Calculated properties

| formula | space group | case | method | result | observed |
|---|---|---|---|---|---|
| MgZn2Te3 | No. 9 | positive charge carriers (holes) | r²SCAN with spin–orbit coupling | Seebeck coefficient at 300 K and a carrier concentration of 1e+18 cm⁻³ 484 μV K⁻¹; Seebeck coefficient at 300 K and a carrier concentration of 1e+19 cm⁻³ 290 μV K⁻¹; Seebeck coefficient at 300 K and a carrier concentration of 1e+20 cm⁻³ 120 μV K⁻¹; Seebeck coefficient at 300 K and a carrier concentration of 1e+21 cm⁻³ 35 μV K⁻¹ | - |
| SrLaPS | No. 160 | - | r²SCAN and r²SCAN+rVV10 | highest polar LO phonon frequency 302 cm^-1 | - |
| Fe3CoPt2 | No. 10 | - | PBEsol | total magnetic moment per atom 1.8 μB/atom | - |
| ordered LiTa0.75Nb0.25O3 | No. 146 | at a temperature of 600 K | r2SCAN | κ_L 2.6 W m⁻¹ K⁻¹; isotopically pure lattice thermal conductivity 2.6 W m⁻¹ K⁻¹; lattice thermal conductivity of a polycrystal with 100 nm grains 2.3 W m⁻¹ K⁻¹; lattice thermal diffusivity α_L 0.70 mm²/s; C_V per unit volume 3.63 MJ/(m³ K); heat-capacity-weighted anharmonic linewidth-to-frequency ratio in percent 7.3 | - |
| Ti2Ni2RhIrGa2 | No. 115 | - | r2SCAN | total magnetic moment per atom 0.0 μB/atom | - |
| MgVF4 | No. 65 | - | r²SCAN+U | total magnetic moment per atom 0.0 μB/atom | - |
| YZrIn6 | P4/mmm | - | r2SCAN | 11 component of the elastic stiffness tensor in Voigt notation 105 GPa; 12 component of the elastic stiffness tensor in Voigt notation 52.2 GPa; 13 component of the elastic stiffness tensor in Voigt notation 52.1 GPa; 33 component of the elastic stiffness tensor in Voigt notation 105 GPa; 44 component of the elastic stiffness tensor in Voigt notation 24.3 GPa; 66 component of the elastic stiffness tensor in Voigt notation 23.0 GPa | - |
| 2H-WS2 | P63/mmc | +2.25% shear strain between [11-20] and [0001] | MACE-MPA-0+D3(BJ) (machine-learned potential) | lowest zone-center optical phonon frequency (negative if imaginary) 20.36 cm^-1 | - |
| WOBr4 | I4 | at 300 K | r²SCAN+rVV10 | frequency at 50% cumulative lattice thermal conductivity 48 cm^-1; frequency at 90% cumulative lattice thermal conductivity 778 cm^-1 | - |
| CuMnIrS4 | No. 74 | - | r2SCAN | 11 component of the elastic stiffness tensor in Voigt notation 158 GPa; 12 component of the elastic stiffness tensor in Voigt notation 63.2 GPa; 13 component of the elastic stiffness tensor in Voigt notation 71.1 GPa; 22 component of the elastic stiffness tensor in Voigt notation 190 GPa; 23 component of the elastic stiffness tensor in Voigt notation 79.0 GPa; 33 component of the elastic stiffness tensor in Voigt notation 154 GPa | - |
| TlCuPaTe3 | No. 63 | - | r²SCAN+rVV10 | energy above the convex hull 0.0 meV per atom; cohesive energy per atom 4.16 eV atom⁻¹; ρ_calc 7.85 g/cm3; spin-orbit-corrected formation energy per atom -0.656 eV atom⁻¹ | - |
| (331) LiMn2Ga surface | No. 225 | - | r2SCAN | γ_surf 1.3 J m-2 | - |
| Ag7CuMnGa7O8S8 | No. 1 | - | HSE06 | computed bandgap energy 0.8 eV | - |
| Ag2CdSiTeS3 | Cm | - | r2SCAN | enthalpy of formation -0.5 eV atom⁻¹ | - |
| cobalt arsenide sulfide (CoAsS) | No. 31 | (010) face, top layer S, then Co | r2SCAN | vacuum work function 5.6 eV | - |
| RbLuZnO3 | No. 63 | - | r²SCAN shifted to the HSE06 gap | n_a(589 nm) 1.85; index of refraction for b-polarized light (589 nm) 1.77; refractive index n_c at 589 nm 1.86 | - |
| Ti0.25Sc0.75Rh3 | No. 221 | randomly mixed alloy | r2SCAN | enthalpy of formation -0.7 eV atom⁻¹ | - |
| ordered Mg0.25Cd0.75Se0.25Te0.75 | No. 156 | -0.75% [11-20] uniaxial strain | PBEsol | lowest zone-center optical phonon frequency (negative if imaginary) 23.61 cm^-1 | - |
| ThTc4Ge2 | Cmmm | - | r2SCAN | bandgap calculated with spin–orbit coupling (SOC) 0.00 eV | - |
| GdBO3 | C2/c | - | r2SCAN | upper limit of the phonon spectrum 1184 cm^-1; first moment of the normalized phonon density of states 497 cm^-1; Debye temperature θ_D from the average phonon frequency 954 K; widest gap in the phonon density of states 54 cm^-1; zero-point energy (ZPE) 92.5 meV per atom; specific heat c_v at 298 K 0.367 J/g·K | - |
| CmCl3 | No. 176 | at a temperature of 600 K | r2SCAN | Λ_median of heat-carrying phonons 9.0 nm; median group velocity of heat-carrying phonons 1.8 km s⁻¹; median lifetime of heat-carrying phonons 4.0 ps | - |
| Rh4CuZn5 | No. 123 | - | r2SCAN | worst-axis resistivity scaling figure of merit ρ_0 × λ 18.4 ×10⁻¹⁶ Ω m² | - |
| sodium metaniobate (NaNbO3) | No. 161 | - | r²SCAN+rVV10 | V/N 12 Å³/atom | volume = 11.93 Å³/atom (84 K, diffraction) |
| thallium gallium ditelluride (TlGaTe2) | No. 140 | at a temperature of 300 K | r²SCAN+rVV10 | κ_L,a 0.35 W m⁻¹ K⁻¹; lattice thermal conductivity along the b axis 0.35 W m⁻¹ K⁻¹; κ_L,c 1.4 W m⁻¹ K⁻¹ | thermal conductivity = 0.5 W/(m K) (TlSe type) |